Ge$_5$Se$_4$Te [C2/m, No. 12] | r2SCAN | second-order elastic constant C$_{46}$ -18.7 GPa
LaCo2Zn [Pmma] | r2SCAN | Drude plasma energy ħΩ_p 3.52 eV | rms band velocity at the Fermi level 4.46 ×10⁵ m/s | ρ·λ 19.1 ×10⁻¹⁶ Ω m² | minimum plasma frequency 3.11 eV | largest principal plasma frequency 3.79 eV | resistivity scaling figure of merit ρλ for the best axis 17.0 ×10⁻¹⁶ Ω m²
CrTe$_6$Ti$_3$ [R$\bar{3}$, No. 148] | r2SCAN | second-order elastic constant C$_{11}$ 90.4 GPa | second-order elastic constant C$_{12}$ 23.9 GPa | second-order elastic constant C$_{13}$ 26.3 GPa | second-order elastic constant C$_{33}$ 65.3 GPa | second-order elastic constant C$_{44}$ 27.8 GPa | second-order elastic constant C$_{14}$ -0.2 GPa
Al$_5$CrY [P4/mmm, No. 123] | r2SCAN | bulk elastic modulus 81 GPa
CuNbO$_3$ [C2/m, No. 12] | r2SCAN | bulk elastic modulus 52 GPa
GeHg$_2$O$_4$ [Fddd, No. 70], temperature: 600 K | r²SCAN+rVV10 | frequency at 50% cumulative lattice thermal conductivity 40 cm^-1 | frequency at 90% cumulative lattice thermal conductivity 147 cm^-1
IOTi [Pmmn, No. 59] | r²SCAN+U+rVV10 | μ_Ti 0.70 μB
Rb$_2$Se$_3$ [Cmc2$_1$, No. 36] | HSE06+SOC | intrinsic a-axis thermopower at 900 K -871 μV K⁻¹ | Seebeck coefficient along b at zero doping and T = 900 K -311 μV K⁻¹ | c-axis Seebeck coefficient α$_c$ (undoped, T = 900 K) -708 μV K⁻¹
BrF$_4$Na [I$\bar{4}$, No. 82] | r2SCAN | calculated direct gap E$_g$,dir 3.932 eV
C$_{18}$H$_{12}$N$_2$O$_4$ [P$\bar{1}$, No. 2] | r²SCAN+rVV10 | C–H nearest-neighbor distance 1.08 Å | C–N nearest-neighbor distance 1.15 Å | C–O nearest-neighbor distance 1.21 Å | shortest C–C distance 1.39 Å
AuHg$_4$ [I4/m, No. 87] | SevenNet-l3i5 (machine-learned potential) | c$_{11}$ 20.79 GPa | c$_{12}$ 19.73 GPa | c$_{13}$ 3.15 GPa | c$_{33}$ 13.55 GPa | c$_{44}$ -3.85 GPa
K2NaMnF6 [I4/mmm] | r²SCAN+U (remark: has imaginary modes; without LO-TO splitting) | highest phonon wavenumber at q = 0 (without LO–TO splitting) 579 cm^-1
Zr3Si2 on Si(111), with segregated B | r2SCAN | interface energy E$_{int}$ 0.71 J m⁻²
ekanite (Ca$_2$O$_{20}$Si$_8$Th) | r2SCAN | atomic volume 13.6 Å³/atom [experimental value: volume 13.45 Å³/atom (diffraction)]
Li3CuFe2O6 [C2/m] | r²SCAN+U | average electron effective mass 4.30 m₀
LiHfRhPb [F-43m] | optB88-vdW (remark: without LO-TO splitting) | highest phonon wavenumber at q = 0 (without LO–TO splitting) 351 cm^-1
cubic BN, O–O complex (O$_{N}$–O$_{N}$) | r2SCAN | metastable (2+/+) defect level above the top of the valence band 4.14 eV | metastable (+/0) defect level above the top of the valence band 2.84 eV
CsGdHgSe$_3$ [Cmcm, No. 63] | optB88-vdW (remark: in its own antiferromagnetic order) | magnetization M 0.00 μB/atom
Nd(ClO4)3 [P63/m] | HSE06 (remark: 4f levels left out) | calculated band-gap energy 7.01 eV
F$_6$NiRh [R$\bar{3}$, No. 148] | r2SCAN | formation energy from the elements -1.94 eV atom⁻¹
Tc$_2$Zr [P6$_3$/mmc, No. 194] | r2SCAN | superconducting energy gap 2.3 meV | relative variation of the superconducting energy gap Δ 25 % | London magnetic penetration depth 74 nm | coherence length 14 nm | electronic heat capacity coefficient renormalised by electron-phonon coupling 13 mJ/(K² mol of formula units) | Fermi-level density of states g(E$_F$) summed over spin 0.86 per eV per atom
rock salt EuO | r2SCAN | G (polycrystalline average) 65.5 GPa | ν (polycrystalline) 0.246 | c$_{11}$ 219 GPa | c$_{12}$ 51.2 GPa | c$_{13}$ 51.2 GPa | c$_{33}$ 219 GPa [experimental value: C11 190 GPa (ultrasonic velocity), C12 42.5 GPa (78 K)]
S$_2$Se$_4$Zr$_3$ [R3, No. 146] | HSE06+D3 | lowest ω$_{opt}$(Γ) (< 0 if imaginary) 65.32 cm^-1
V6AuGa [Pm-3] | r2SCAN | real part of the dielectric function at 633 nm 0.31 | imaginary part of the dielectric function at 633 nm 29